Computed values

At the r²SCAN0 level, stannite-type Cu2CdSnTe4 (-1.5% uniaxial strain along [100]) shows a computed bandgap of 1.39 eV.

According to r²SCAN, HfNbMnFe (space group F-43m) has a real relative permittivity (n² − k²) at 633 nm of 12 and an ε2 at 633 nm of 32.

According to AMSET without the carriers' screening of phonons (r²SCAN's bands fitted to HSE06's, with spin-orbit coupling), Zn3MoN4 (space group Pmn21) has a p-type carrier mobility at 900 K computed with AMSET of 2 cm²/(V s), an AMSET power factor S²σ at optimal hole doping at 900 K of 3.9 μW/(cm K²), a Seebeck coefficient calculated with AMSET at 900 K and a hole concentration of 10¹⁹ cm⁻³ of 496 μV K⁻¹, a ZT_max (p-type, T = 900 K, κph assumed) of 0.30, a μh (AMSET, 900 K, second-best axis) of 2 cm²/(V s) and an inverse hole lifetime due to polar phonons in the impurity-free crystal at 900 K of 350.8 per ps.

At the r²SCAN level, MnBi2AlO6 (space group R3) shows a formation energy from the elements of -1.92 eV atom⁻¹.

At the HSE06 level, KYCdCl6 (space group P-31c) shows a computed minimum direct band gap of 5.78 eV and a computed fundamental gap including spin–orbit effects of 5.76 eV.

At the r²SCAN+rVV10 level, CaYNi2 (space group R3m) shows a mean Bader atomic volume of calcium of 18.2 Å3, a mean Bader atomic volume of yttrium of 32.2 Å3 and a mean Bader atomic volume of nickel of 22.0 Å3.

At the r²SCAN level, La2CuPN (space group P21/m) shows a ħω_p (intraband, unscreened) of 2.32 eV, a minimum unscreened plasma energy over polarizations of 1.59 eV, a lowest-energy plasmon of 13.25 eV, an αs (opaque sample) of 64 %, a daylight transmittance of a 10 nm film of 49 % and a spectral width of the hyperbolic regime of 0.00 eV.

According to r²SCAN, B4C (space group Cm) has a magnetization M of 0.00 μB/atom.

At the r²SCAN with HSE06 band edges level, interstitial Ge in K2NiF4-type Ca2GeO4 (space group I4/mmm) shows a ZPL position for hole capture by a center of charge -1 of 3.57 eV, a relaxation energy E_rel (hole capture, initial charge -1) of 1.34 eV, a mean energy of the phonons coupled to hole capture by a centre of charge -1 of 48 meV, a lower bound on the Huang–Rhys factor S for hole capture in charge state -1 of 27.9, a classical barrier height Eb for nonradiative h⁺ capture at q = -1 of 0.93 eV and a free-to-bound emission peak (radiative hole capture, initial q = -1) of 2.23 eV.

According to r²SCAN, Sc6In2O (space group P4/mmm) has a formation energy from the elements of -1.06 eV atom⁻¹.

According to r²SCAN with HSE06 band edges, Sr on the Ag site in AgCd2AlO4 (space group I-42m) (in equilibrium with the phases into which the crystal would decompose) has a formation energy ΔEf with the Fermi level at the center of the bandgap of 0.01 eV.

At the r²SCAN level, Ca2Cu2Te3 (space group C2/m) shows a formation energy from the elements of -1.09 eV atom⁻¹.

At the r²SCAN level, Ag3H2F (space group I4/mmm) shows a volume per atom of 13.1 Å3/atom.

According to r²SCAN, NaCuSiS3 (space group Cc) has a magnetization M of 0.00 μB/atom.

At the HSE06 level, YRhAu2 (space group P4/mmm) shows a computed fundamental gap including spin–orbit effects of 0.00 eV.

According to r²SCAN, CsI3 (space group Pnma) has a bandgap (r2SCAN, SOC not included) of 2.06 eV. In the lab, CsI3 (Pnma) shows a band gap of 1.79 eV (single crystal).

At the PBEsol level, LaMnTiPb2 (space group I-4m2) (remark: not the ground state; doubtful) shows a density of states within about 0.2 eV of the Fermi energy of 0.886 states/eV per atom, a DOS spin polarization near EF of -15.57 %, a max. atomic spin moment ms of 3.242 Bohr magnetons, a magnetocrystalline anisotropy energy E_MCA (positive favors an easy axis) of 0.359 meV atom⁻¹, a MAE density (easy axis if positive) of 2.397 MJ/m³ and a M_orb for the most magnetic atomic species of 0.041 Bohr magnetons.

According to r²SCAN+rVV10, portlandite (Ca(OH)2) has an elastic stiffness constant C11 of 113 GPa, an elastic stiffness constant C12 of 37.1 GPa, an elastic stiffness constant C13 of 16.4 GPa, an elastic stiffness constant C33 of 54.9 GPa, an elastic stiffness constant C44 of 15.2 GPa and an elastic stiffness constant C14 of -1.7 GPa. In experiments on Ca(OH)2 (P-3m1), the C11 is 102.8 GPa (single crystal, Brillouin scattering), the C12 is 32 GPa (portlandite, single crystal, Brillouin spectroscopy), the C13 is 8.4 GPa (single crystal, Brillouin scattering), the C33 is 33.6 GPa (portlandite, single crystal, Brillouin spectroscopy) and the C44 is 12 GPa (single crystal, Brillouin scattering).

According to r²SCAN, ScMgAg (space group I4mm) has a (ρλ)_max (worst transport axis) of 10.7 ×10⁻¹⁶ Ω m².

At the HSE06 + spin-orbit coupling level, holes in CuIn3P2Te2 (space group P-4m2) shows a thermoelectric power (TEP) at 600 K with doping of 1e+18 per cubic centimetre of 513 μV K⁻¹, a thermoelectric power (TEP) at 600 K with doping of 1e+19 per cubic centimetre of 325 μV K⁻¹, a thermoelectric power (TEP) at 600 K with doping of 1e+20 per cubic centimetre of 178 μV K⁻¹ and a thermoelectric power (TEP) at 600 K with doping of 1e+21 per cubic centimetre of 79 μV K⁻¹.

According to HSE06, ordered Ca3Sb0.5As1.5 (space group Cmc21) has a computed minimum direct band gap of 1.38 eV, a computed fundamental gap including spin–orbit effects of 1.25 eV and a computed smallest direct gap including spin–orbit coupling (SOC) of 1.30 eV.

According to r²SCAN+rVV10, ordered SnTe0.5Se1.5 (space group Pmn21) has a mean Bader atomic volume of tin of 17.7 Å3, a mean Bader atomic volume of tellurium of 36.4 Å3 and a mean Bader atomic volume of selenium of 31.7 Å3.

According to r²SCAN+DMFT at 600 K with a fixed double counting, AcFeNi2 (space group R-3m) (double counting: fixed, bands: r2scan, kelvin: 600) has a magnetic-ion character at the poorer band edge in DMFT, set to 0 if gapless or if a wide band determines the gap of 0.00 %.

At the HSE06 level, Al on Zr's site next to Mg on Zr's site in monoclinic ZrO2 (space group P21/c) (remark: the host may rearrange around Al_Zr–Mg_Zr(+1); the host may rearrange around Mg_Zr(+1)) shows an association energy for (Al_{Zr}–Mg_{Zr})⁺ formed from Al_{Zr}⁰ + Mg_{Zr}⁺ (> 0 is attractive) of 1.06 eV.